| compound | space group | system | method | remark | result | measured |
|---|---|---|---|---|---|---|
| Ge1 In2 Ti6 | P-62m | - | r²SCAN | - | electron occupation of the 4s subshell per germanium atom 1.4; barycentre of the filled part of the Ge 4s band referenced to the Fermi energy -9.34 eV; electron occupation of the 4p subshell per germanium atom 3.3; barycentre of the filled part of the Ge 4p band referenced to the Fermi energy -3.21 eV | - |
| Hf3 Pd1 | Pm-3n | - | PET-OMat-S (machine-learned potential) | without LO-TO splitting | highest Γ-point phonon frequency 199 1/cm | - |
| chalcostibite copper antimony disulfide | - | (001) in-plane biaxial strain of -1% | r²SCAN | - | lowest optical phonon frequency at Γ (imaginary shown as negative) 34.93 1/cm; average lattice thermal conductivity at room temperature 3.344 W/m·K; isotopically pure lattice thermal conductivity κ_pure at room temperature, averaged over x, y and z 3.354 W/m·K | unstrained CuSbS2 (Pnma): thermal conductivity 1.5 W/(m K) (300 K) |
| Rh3 S2 Sn1 Tl1 | R-3m | - | r²SCAN shifted to the HSE06 gap + spin-orbit coupling | - | refractive index extrapolated to infinite wavelength 5.73; electronic part of the relative permittivity (εel) 32.9; refractive index at 589 nm 2.77; birefringence Δn at long wavelengths 1.584; optical anisotropy Δn (589 nm) 0.992; energy at which direct absorption first reaches 1 per micrometre 0.45 eV | - |
| Cu4TiS4 | I-42m | holes | HSE06 + spin-orbit coupling | - | largest ratio of power factor to scattering time at room temperature 18 ×10¹⁰ W/(m K² s); largest ratio of power factor to scattering time at 600 K 38 ×10¹⁰ W/(m K² s); largest ratio of power factor to scattering time at 900 K 48 ×10¹⁰ W/(m K² s) | - |
| Li2 Rb1 S4 Sb1 | I-42m | - | r²SCAN+rVV10 shifted to the HSE06 gap | - | refractive index extrapolated to infinite wavelength 2.09; electronic part of the relative permittivity (εel) 4.38; refractive index at 589 nm 2.18; birefringence Δn at long wavelengths 0.028; optical anisotropy Δn (589 nm) 0.034; Abbe coefficient 16 | - |
| Be1 Se4 Zn3 | Pm | - | GGA-PBEsol | - | average volume per atom 21 Å^3/atom | - |
| Ca1 Cu1 O2 | Cmcm | neutral copper vacancy, 32-atom supercell, elemental reference states | N12 | doubtful: it includes the strain energy of another functional's geometry | formation energy 1.1 eV | - |
| Au1 Bi3 Rh1 | P21/c | - | r²SCAN+rVV10 | - | minimum Rh–Bi interatomic distance 2.70 Å; minimum Au–Bi interatomic distance 2.81 Å | - |
| Ag5(PO4)Te | P4/nmm | - | HSE06 + spin-orbit coupling | - | intrinsic a-axis conductivity per unit relaxation time (σa/τ) at T = 900 K 0.0017 ×10¹⁸ per Ω m s; undoped electrical conductivity over relaxation time along the c axis at 900 K 0.0013 ×10¹⁸ per Ω m s | - |
| N1 P7 Sn4 | R3 | - | GGA-PBEsol | - | formation energy from the elements 0.0 eV/atom | - |
| Bi2SbAs3 | Pmmn | - | r²SCAN+rVV10 | - | bandwidth of hyperbolic dispersion 0.00 eV; mean imaginary part of the interband dielectric function from 800 to 2500 nm 181 | - |
| Cu1 Ge1 Mg2 | P21/m | - | r²SCAN | - | ε2^inter(0.5 eV) 54; ε2^inter(0.75 eV) 43; ε2^inter(1 eV) 30; ε2^inter(1.25 eV) 23; ε2^inter(1.5 eV) 18; ε2^inter(2 eV) 20 | - |
| BeHg2ZnS4 | P3m1 | - | PET-OMAD-S (machine-learned potential) | - | average volume per atom 21 Å^3/atom | - |
| TlZnF3 | Pm-3m | - | DD-RSH-CAM | - | calculated minimum vertical band gap 6.701 eV | - |
| copper(II) stannate | R-3 | - | DFT-LDA | - | net magnetic moment μ 0.2 μ_B/atom | - |